Lead
First ionization energy: 7.42 eV

Manganese
First ionization energy: 7.43 eV

Zinc
First ionization energy: 9.39 eV

Terbium
First ionization energy: 5.86 eV

Europium
First ionization energy: 5.67 eV

Neptunium
First ionization energy: 6.27 eV

Holmium
First ionization energy: 6.02 eV

Cf
First ionization energy: 6.28 eV

Lr
First ionization energy: 4.96 eV

Cobalt
First ionization energy: 7.88 eV